Simulation summary

r2SCAN with HSE06 band edges gives a-ZrO2 covered by crystalline W3Ta, interfacial oxygen 7 nm⁻² (remark: a learned potential made the glass; doubtful) a hole injection barrier of 3.614 eV.
r2SCAN meta-GGA predicts that Cu5InSi in P4/mmm, tetragonal has an electronic density of states at the Fermi level N(E_F) of 0.30 per eV per atom.
r2SCAN+rVV10 predicts that ordered CdTe0.2Se0.8 in P3m1, trigonal (absolute temperature 300 K) has an ω at 50% κ_ph accumulation of 28 cm^-1 and an ω at 90% κ_ph accumulation of 79 cm^-1.
vdW-DF3-opt1 predicts that C in R-3m, rhombohedral (+1% strain along the [0001] axis, no transverse cell relaxation) has a strain energy per atom of -0.046 meV per atom and a uniaxial stress (tension positive) of 0.411 GPa.
DFT-LDA predicts that Nb7Si in I4/mmm, tetragonal has an average DOS within approximately ±0.2 eV of the Fermi level of 1.010 states/eV per atom.
r2SCAN meta-GGA predicts that YFe4Al8(101) in I4/mmm, tetragonal (outermost layer Al, subsurface Al and Fe2Al2) has an electron work function of 4.2 eV.
HSE06@PBE predicts that ordered Cd0.5Zn0.5Se in P3m1, trigonal has a calculated electronic band gap of 1.5 eV. When Cd0.5Zn0.5Se (alloy, F-43m) is measured, the band gap is 2.1 eV (experimental value quoted from Adachi's 2009 compilation).
r2SCAN shifted to the HSE06 gap predicts that RuSe2 in Pa-3, cubic has a n_∞ of 3.79, a high-frequency dielectric constant ε_∞ of 14.4, a refractive index at 589 nm of 4.54, a threshold energy for direct absorption of 1 per micrometer of 1.84 eV, a calculated absorption edge offset above E_g of 0.58 eV and a threshold energy for direct absorption of 10 per micrometer of 2.40 eV.
r2SCAN meta-GGA gives Sc3NiB7 in Cmcm a B–B nearest-neighbor distance of 1.75 Å, a first-neighbor distance r(Ni–B) of 2.18 Å and a first-neighbor distance r(Sc–B) of 2.47 Å.
r2SCAN meta-GGA gives Hf2Co3Si in P63/mmc an imaginary part of the interband dielectric function at 3 eV of 20 and an imaginary part of the interband dielectric function at 5 eV of 9.7.
r2SCAN+rVV10 predicts that Li2ZrGeTe4 in P2/m, monoclinic has an electronic density of states at the Fermi level N(E_F) of 0.019 per eV per atom.
r2SCAN+rVV10 predicts that BaAg2Te2 in I4/mmm has an enthalpy of formation of -0.9 eV per atom.
r2SCAN meta-GGA predicts that the (10-11) surface of Ni31Si12 in P321 (ending in Ni over NiSi and, on the other side, ending in 2 Ni over NiSi) has an average surface energy of 2.33 J m⁻² and a mean surface stress (f_xx + f_yy)/2 (tension positive) of 2.3 N/m.
DFT-LDA gives AgGaS2 in P3m1, trigonal (+3% strain along the [11-20] axis, no transverse cell relaxation) a strain energy per atom of 5.621 meV per atom and a uniaxial stress (tension positive) of 3.145 GPa.
r2SCAN meta-GGA gives double perovskite La2ZnTiO6 a calculated electronic band gap of 3.4 eV. In the lab, it shows a band gap of 3.9 eV (powder, diffuse reflectance).
r2SCAN+rVV10 predicts that Ca5ZnO6 in C2/m, monoclinic has an enthalpy of formation of -3.0 eV per atom.
r2SCAN meta-GGA predicts that LaMg3Cu in P21/m, monoclinic has a worst-axis resistivity scaling figure of merit ρ_0 × λ of 28.3 ×10⁻¹⁶ Ω m².
r2SCAN meta-GGA predicts that ScPdGe in P-62m has a Sc-projected mean phonon frequency of 194 cm^-1, a Pd-projected mean phonon frequency of 117 cm^-1 and a Ge-projected mean phonon frequency of 175 cm^-1.
r2SCAN+U predicts that CoMnAlO4 in P4122 has a √⟨u²⟩ per Cartesian component for Co at 298 K of 0.067 Å, a √⟨u²⟩ per Cartesian component for Mn at 298 K of 0.061 Å, a √⟨u²⟩ per Cartesian component for Al at 298 K of 0.063 Å and a √⟨u²⟩ per Cartesian component for O at 298 K of 0.069 Å.
HSE06 hybrid DFT predicts that La2BiAs3 in Imm2, orthorhombic has a calculated lowest direct bandgap of 0.36 eV and a calculated fundamental gap including spin–orbit effects of 0.00 eV.
r2SCAN meta-GGA predicts that NaGaW2O8 in P-3m1, trigonal has an optical transition energy (median) of 8.614 eV.
r2SCAN meta-GGA gives langasite-type Sr3Ga3TaSi2O14 a position of the strongest Raman peak of 601 cm^-1, a percentage of the total Raman spectral area in the strongest line of 22, a scattering efficiency of the strongest Raman line of 38 ×10⁻⁹ per cm per sr, a Raman efficiency summed over all modes of 170 ×10⁻⁹ per cm per sr and a Tr(ε_∞)/3 of 3.23.
r2SCAN meta-GGA gives YSc2Mg6 in P6/mmm, hexagonal an elastic constant C11 of 102 GPa, an elastic constant C12 of 20.8 GPa, an elastic constant C13 of 19.5 GPa, an elastic constant C33 of 78.5 GPa and an elastic constant C44 of 18.7 GPa.
r2SCAN+rVV10 predicts that tetragonal BaSrTi2O6(110) [perovskite (100)]/tetragonal XeF2(101) has a W_sep of 0.72 J m⁻², a d_min (film–substrate) of 2.12 Å and an interface dipole of 0.80 eV.
GFN1-xTB (tight binding) predicts that GeSi2 in P-3m1, trigonal (+1.2% isotropic strain within the (0001) plane) has a mean atomic volume of 23 Å³ per atom.
r2SCAN+U gives Co(SO4)F in P-1, triclinic (absolute temperature 300 K) a 100 × F_cubic/F_harmonic at classical thermal displacements of 14, a percentage contribution of four-phonon processes to the scattering of heat-carrying phonons of 26 and a coherence contribution to lattice thermal conductivity in percent of 11.
r2SCAN meta-GGA predicts that SrCu2Sn2 in P4/nmm, tetragonal has an enthalpy of formation of -0.4 eV per atom.
DFT (PBEsol) gives LiRh2Si2 in P4/mbm, tetragonal a mean atomic volume of 13 Å³ per atom.
r2SCAN + spin-orbit coupling gives hole-type charge carriers in ZnSnAsP in Cc, monoclinic (remark: The undoped crystal's own electrons and holes change the coefficient by 10 μV/K or more up to 10¹⁸ per cm³ at 900 K, and the second set's often at heavier doping and lower temperature too. Those values hang on the gap, and on giving electrons and holes the same relaxation time. r2SCAN usually makes a gap too narrow. HSE06 gives these bands a gap of 1.14 eV) a max. power factor/τ (T = 300 K) of 10 ×10¹⁰ W/(m K² s), a max. power factor/τ (T = 600 K) of 35 ×10¹⁰ W/(m K² s) and a max. power factor/τ (T = 900 K) of 67 ×10¹⁰ W/(m K² s).
r2SCAN+rVV10 gives RbHoSe2 in R-3m (at 300 K) a 100 × F_cubic/F_harmonic at classical thermal displacements of 21, a percentage contribution of four-phonon processes to the scattering of heat-carrying phonons of 9 and a coherence contribution to lattice thermal conductivity in percent of 2.
r2SCAN meta-GGA predicts that MgAgZn4 in F-43m has a superconducting pairing gap of 0.018 meV, a London penetration depth λ_L of 37 nm, a coherence length in the superconducting state of 8300 nm, a γ (with electron-phonon mass enhancement) of 4.8 mJ/(K² mol of formula units), a sum of the spin-up and spin-down DOS at the Fermi energy of 0.25 per eV per atom and an unscreened plasma energy ħω_pl of 6.3 eV.
r2SCAN+rVV10 predicts that Ba6PtS5 in C2/m, monoclinic has a u_rms(S) along a at 298 K of 0.107 Å, an rms displacement of S along the b axis at 298 K of 0.107 Å and a √⟨u_c²⟩ of S at 298 K of 0.108 Å.